Computed values

Calculations on La3Si6N11 (P4bm) with PBEsol ΔSCF, scaled to measurement yield an estimated energy of the first Ce³⁺ 4f–5d absorption band of 2.67 eV.